Computed values

compound & symmetry & case & theory & remark & result & experiment \\
\hline
Al9Sb7Te3 & Cm & no spin & r2SCAN+rVV10 & - & formation energy -0.29 eV per atom & - \\
RbUBr4 & C2/c & - & r2SCAN+U shifted to the HSE06 gap & - & lowest photon energy with direct absorption coefficient α$_{dir}$ ≥ 10 μm⁻¹ 0.60 eV & - \\
SrCa$_5$O$_6$ & C2/m & Fe substitutional on Ca, 4h site at (0, 0.17, 0.5) & r2SCAN with HSE06 band edges & - & triple donor level (+2/+3) below E$_c$ 5.04 eV; double donor level (+1/+2) above E$_v$ 0.94 eV; double donor level (+1/+2) below E$_c$ 4.26 eV; donor level (0/+1) above E$_v$ 2.67 eV; donor level (0/+1) below E$_c$ 2.52 eV & - \\
LaNiRhSnAs & P4/nmm & - & r²SCAN & - & electric field gradient V$_{zz}$ at As 0.81 ×10²¹ V/m²; η$_Q$(As) 0.00; As NQCC (absolute value) 6.13 MHz; highest NQR transition frequency for As 3.06 MHz & - \\
SrNiCuSi & P6$_3$mc & - & r²SCAN & - & formation energy -0.41 eV per atom & - \\
Zn4OSe3 & P-43m & temperature: 300, carriers: holes, doping: 19 & r²SCAN & - & hole drift mobility along the second-best axis at room temperature from AMSET 27 cm²/(V s); relative contribution of polar optical phonons to hole scattering in the pure crystal at room temperature 91 %; polar optical phonon scattering rate of holes in the pure crystal at room temperature 65.5 per ps; μ$_h$ (p = 10¹⁹ cm⁻³, 300 K, AMSET) 29 cm²/(V s); AMSET-predicted p-type electrical conductivity at a carrier density of 10¹⁹ cm⁻³ and T = 300 K 46 S/cm; maximum p-type power factor along the best axis at room temperature from AMSET 12.7 μW/(cm K²) & - \\
PtCd$_2$In & P6$_3$/mmc & (21-30) facet & RPBE & - & work function φ 4.00 eV & - \\
TaNb$_5$C$_6$ & R32 & - & DFT-LDA & doubtful: it includes the strain energy of another functional's geometry & formation energy -0.43 eV per atom & - \\
KCuSi$_4$O$_9$ & C2/m & - & a learned potential, on a structure that the potential relaxed and DFT didn't & - & volume of the MLFF-optimized structure without DFT optimization 15.32 Å^3/atom; MLIP formation energy (MLIP-relaxed structure, no DFT relaxation) -2.796 eV per atom; MLP-predicted formation energy with respect to competing phases for a structure relaxed by the MLP only, without DFT 46 meV/atom & - \\
Sr$_2$Ga$_2$F$_{10}$·H$_2$O & Cmce & - & r2SCAN shifted to the HSE06 gap & - & lowest photon energy with direct absorption coefficient α$_{dir}$ ≥ 1 μm⁻¹ 8.52 eV; calculated offset of the absorption onset above the band gap 0.38 eV; lowest photon energy with direct absorption coefficient α$_{dir}$ ≥ 10 μm⁻¹ 9.16 eV; optical absorption coefficient for vertical transitions at a wavelength of 589 nm 0.00 per μm; ideal solar cell efficiency for a 0.5 μm thick absorber with direct absorption only 0.0 % & - \\
RbHg(NO$_3$)Cl$_2$ & P6$_3$/mmc & - & r2SCAN+rVV10 & - & vertical energy gap from the conduction band edge to the next band up 0.14 eV; minimum splitting between the top two valence bands near the VBM 0.00 eV; lowest hole effective mass in any crystal direction 48.34 m_e; splitting between the spin-up and spin-down valence band maxima 0.00 eV; VB1–VB2 splitting at the VBM 0.03 eV & - \\
D022-ScAl3 & I4/mmm & - & r²SCAN & - & V/N 17.6 Å^3/atom & - \\
Mn$_3$WO$_6$ & R-3 & - & HSE06, on the structure from r2SCAN & - & high-frequency dielectric constant 4.93 & - \\
RhIr$_2$Sn$_4$ & C2/m & - & r²SCAN & - & ε$_2$^inter(0.5 eV) 29; ε$_2$^inter(0.75 eV) 25; ε$_2$^inter(1 eV) 24; ε$_2$^inter(1.25 eV) 18; ε$_2$^inter(1.5 eV) 21; ε$_2$^inter(2 eV) 17 & - \\
(H$_3$O)$_8$CuSn$_4$Cl$_{23}$·32H$_2$O & P1 & - & r2SCAN+rVV10 & - & V/N 10.9 Å^3/atom & - \\
hexagonal LiO & P63/mmc & - & GGA-PBEsol & without LO-TO splitting & highest optical phonon frequency at Γ 825 cm⁻¹ & highest zone-centre phonon = 790 cm⁻¹ (powder, Raman) \\